When CuRhCa2 (P21/m, #11) is calculated with r²SCAN, the average Bader volume of Ca is 15.3 Å3, the average Bader volume of Rh is 34.1 Å3 and the average Bader volume of Cu is 26.2 Å3.
We ran PET-MAD-S 1.6 (machine-learned potential) on ordered CsTaTe0.5S0.5Se2 (P1, #1) and found that its formation energy per atom is -1.15 eV per atom.
When ordered Mg0.2Hg0.8Se0.4Te0.6 (I-4m2, #119) is calculated with PET-MAD-S 1.6 (machine-learned potential), the V/N is 32.8 Å3/atom.
We ran r2SCAN+rVV10 on a-BSiTiOx (B:Si:Ti = 41:40:19) (remark: a learned potential made the glass) and found that its gravimetric density is 2.354 g/cm³, its Young modulus is 42.3 GPa, its average cation CN is 3.70, its average bond length d_avg is 1.583 Å and its per-atom formation energy is -2.84 eV per atom.
We ran vdW-DF3-opt2 on α-Ti (P63/mmc) and found that its V/N is 16.9 Å3/atom. In experiments on it, the volume is 17.66 Å³/atom (diffraction).
We ran r²SCAN on BaCaTi2O6 (Pmm2) and found that its hole conductivity effective mass (directional harmonic mean) is 1.270 m_0.
When GaSeCl (Pnnm, #58) is calculated with r²SCAN, the V/N is 26.6 Å3/atom.
When BiO(PO4) (P212121) (temperature: 300) is calculated with HSE, the HSE06 κph(300 K) along the crystallographic c axis from the Peierls–Boltzmann equation is 3.40 W m-1 K-1.
We ran r²SCAN on BiPtPd4 (C2/m, #12) and found that its bulk modulus B is 166 GPa.
When Al8Cr4Tb (I4/mmm, #139) is calculated with r²SCAN, the total magnetic moment without the 4f contribution is 0.00 μB per formula unit.
When Ga6Nb10C (P-31m, #162) is calculated with r²SCAN, the elastic modulus c11 is 337 GPa, the elastic modulus c12 is 123 GPa, the elastic modulus c13 is 106 GPa, the elastic modulus c33 is 292 GPa, the elastic modulus c44 is 105 GPa and the elastic modulus c15 is 19.4 GPa.
We ran r²SCAN on Tb2Te4O11 (C2/c, #15) and found that its Tb-projected mean phonon frequency is 135 cm-1, its Te-projected mean phonon frequency is 185 cm-1 and its O-projected mean phonon frequency is 414 cm-1.